Ta2Fe3Pt [P63/mmc] was studied in r2SCAN meta-GGA, where its tantalum electric field gradient (V_zz) equals 3.55 ×10²¹ V/m², its size of the Ta NMR quadrupolar coupling C_Q equals 272 MHz, its highest-frequency Ta NQR line equals 58.3 MHz, its iron electric field gradient (V_zz) equals -2.82 ×10²¹ V/m² and its electric field gradient asymmetry η at the iron nucleus equals 0.54.
MnC12N4H8Se2Cl2 [P-1] was studied in r²SCAN+rVV10, where its phonon free energy F_ph(50 K) equals 172 meV atom⁻¹, its phonon free energy F_ph(100 K) equals 171 meV atom⁻¹, its phonon free energy F_ph(200 K) equals 163 meV atom⁻¹, its phonon free energy F_ph(298 K) equals 152 meV atom⁻¹, its phonon free energy F_ph(600 K) equals 93 meV atom⁻¹ and its phonon free energy F_ph(1000 K) equals -25 meV atom⁻¹.
Hf3IrAl3Si2 [P-62m] was studied in r2SCAN meta-GGA, where its ΔH_f equals -0.76 eV per atom.
Within r²SCAN+rVV10, the (101) surface of BaP4Te2 [Pnma] (ending in half a plane of Te over Ba) is found to have a change in distance of the outermost Te atoms from the slab midplane on relaxation of -0.40 Å.
Within r2SCAN meta-GGA, the Sc2In(10-10) surface [P63/mmc] (terminated by a half-occupied layer of Sc over ScIn) is found to have a magnetic moment within the atomic spheres of the uppermost Sc atoms of 0.21 μ_B.
Within r²SCAN+rVV10 shifted to the HSE06 gap, C2H6AlCl3Se [Pbcm] is found to have a direct absorption onset at α = 1 μm⁻¹ of 6.18 eV, a computed absorption onset relative to the band gap of 0.20 eV, a direct absorption onset at α = 10 μm⁻¹ of 6.92 eV, a direct-transition absorption coefficient α(589 nm) of 0.00 per μm and a maximum theoretical PV efficiency for a 0.5-micrometer-thick absorber (direct absorption only) of 0.0 %.
In experiments on CsIO3 (cubic, Pm-3m), the density is 4.85 g/cm³. In experiments on CsIO3 (phase not stated), the formation enthalpy is -526.3 kJ/mol (298 K). Within r2SCAN meta-GGA, CsIO3 [R3m] is found to have a hull distance of 0.0 meV atom⁻¹, a cohesive energy (E_coh) of 3.11 eV per atom, a ρ of 4.96 g/cm³ and a DFT+SOC formation energy of -1.009 eV per atom.
Ti3Pd4Al [Pmma] was studied in r2SCAN meta-GGA, where its cell volume per atom equals 15.2 A^3/atom.
A neutral vacancy on the Ge sublattice (V_{Ge}) (site 7 of 9) in Ge9Si2C [P3m1] (calculated in a cell of 48 atoms) was studied in HISS, where its density of states within about 0.4 eV of the Fermi energy equals 0.068 states/eV per atom.
Within r2SCAN meta-GGA, Ni3MoTe4 [P-43m] is found to have an electric field gradient asymmetry η at the tellurium nucleus of 0.00.
NaBaTa2O6 [P4/mmm] was studied in DFT (PBEsol), where its ΔH_f equals -2.86 eV per atom.
Within r²SCAN+rVV10, chalcopyrite LiGaTe2 is found to have an electron effective mass of 0.61 m₀.
Within r2SCAN meta-GGA, Ti on Hf's site next to a vacancy of Si in HfSiO4 [I41/amd] (remark: the host may rearrange around Ti_Hf–v_Si(-5); Ti_Hf–v_Si(-5) may not be converged; Ti_Hf–v_Si can rearrange into a lower defect; v_Si(-4) may not be converged; v_Si can rearrange into a lower defect) is found to have a complex binding energy ((Ti_{Hf}-V_{Si})^5- formed from Ti_{Hf}^- + V_{Si}^4-, positive = bound) of -0.89 eV.
DyBi2O4Br [P4/mmm] was studied in r2SCAN meta-GGA, where its ⟨q_Bader⟩(Dy) equals 2.25 e, its ⟨q_Bader⟩(Bi) equals 1.87 e, its ⟨q_Bader⟩(O) equals -1.31 e and its ⟨q_Bader⟩(Br) equals -0.72 e.
the interface of InAs1−xPx (x = 0.875) with InP (substrate: InP(110)) was studied in HSE06+SOC, where its barrier height for electrons going from InAs0.125P0.875 to InP equals 0.0348 eV, its barrier height for holes going from InAs0.125P0.875 to InP equals 0.105 eV, its computed energy gap of InAs0.125P0.875 equals 1.24 eV and its computed energy gap of InP equals 1.38 eV.
As measured, TiFe2Sn (Fm-3m) has a volume of 13.96 Å³/atom (diffraction). Heusler TiFe2Sn [Fm-3m] was studied in rSCAN (remark: doubtful: the run may have ended in a false, metastable or unconverged electronic or spin state), where its cell volume per atom equals 13.4 A^3/atom.
Within r²SCAN+U, AcFeO3 [Imma] is found to have an electron effective mass along [100] of 7.6 m₀, an electron effective mass along the c axis of 8.5 m₀ and an electron effective mass along b of 12 m₀.
Within DD-RSH-CAM, a La antisite on the In site (La_{In}) in orthorhombic LaInO3 [Pnma] (remark: further charges may be stable) is found to have a (2+/0) defect level above the top of the valence band of 0.93 eV and a (2+/0) defect level below the bottom of the conduction band of 4.35 eV.
Within r2SCAN meta-GGA, BaIn2Sn9 [R-3m] is found to have a DOS at E_F of 0.51 per eV per atom.
Within r²SCAN+U+rVV10, MnMo2O8 [P-1] is found to have an effective mass of electrons at an angle of 2° to [1−10] of 1.4 m₀ and a [110]-direction electron mass of 5.0 m₀.
A neutral S antisite on the Se site (S_{Se}) (site 3 of 3) in HgZn5S3Se3 [Pm] (calculated in a cell of 24 atoms) was studied in HSE06 hybrid DFT, where its computed largest gap near E_F equals 2.122 eV and its computed gap between the highest occupied and lowest unoccupied levels equals 2.122 eV.
chalcopyrite ZnSiSb2 (-0.5% (100) biaxial strain) was studied in optB88-vdW, where its computed E_g equals 0.23 eV.
SrMgPt2Sn [I-4m2] was studied in r2SCAN meta-GGA, where its density of states at the Fermi level with spin-orbit coupling equals 0.43 per eV per atom.
Within r²SCAN+U, CsMn3O6 [C2] is found to have a ΔH_f of -1.97 eV per atom.